Computed values

Y2BeO4 (space group Pnma) was studied in DFT (PBEsol), where its atomic volume equals 12.8 Å3/atom. In the lab, Y2BeO4 (Pnma) shows a volume of 12.98 Å³/atom (diffraction).

Ba₂ThS₄ (space group Pbam) was studied in r2SCAN+rVV10, where its atomic volume equals 30.4 Å3/atom.

Within r2SCAN meta-GGA, Pu$_{3}$AgNa$_{4}$S$_{8}$ (space group R$\bar{3}$m) is found to have an atomic volume of 22.8 Å3/atom.

RhSCl (space group P3m1) was studied in r2SCAN+rVV10, where its atomic volume equals 19.1 Å3/atom.

Within OFR2, TaNb3Co4Ge4 (space group P-43m) is found to have an atomic volume of 15.0 Å3/atom.

Ca3Sb2Te2S4 (space group R-3m) was studied in r2SCAN+rVV10, where its atomic volume equals 26.2 Å3/atom.

MnSrGe (space group P4/nmm) was studied in DFT (PBEsol), where its atomic volume equals 23.7 Å3/atom. Measurements on MnSrGe (P4/nmm) find a volume of 24.24 Å³/atom (diffraction).

Within B3LYP, yttrium tritelluride (YTe$_{3}$) (space group Cmcm) (remark: it relaxed far from the starting structure) is found to have an atomic volume of 40.9 Å3/atom.